K2ZrO3 in C2/m was studied in r²SCAN, where its formation enthalpy equals -2.69 eV/atom.
When CaZn2P2 (P-3m1) is measured, the thermal conductivity is 3.3 W/(m K) (295 K, experimental lattice thermal conductivity). Within PBEsol, CaZn2P2 in P-3m1 is found to have a minimum optical phonon frequency ω$_{min}$ at the Γ point (imaginary modes negative) of 92.90 cm^-1, an average κ$_L$ at room temperature of 6.763 W/m-K, a lattice thermal conductivity perpendicular to the c axis at room temperature of 7.640 W/m-K, a c-axis κ$_{lat}$ at room temperature of 5.009 W/m-K and a mean κ$_{lat}$ of the monoisotopic crystal at room temperature of 6.987 W/m-K.
Experiment gives RuAs2 (Pnnm) an optical gap of 0.8 eV (300 K, direct, approximate). Within PW91, anduoite (RuAs$_2$) is found to have a theoretical bandgap energy of 0.43 eV.
calcium lanthanum phosphide (CaLa$_2$P$_2$) in I4/mmm, tetragonal was studied in r²SCAN, where its mean atomic volume equals 31.5 A^3/atom.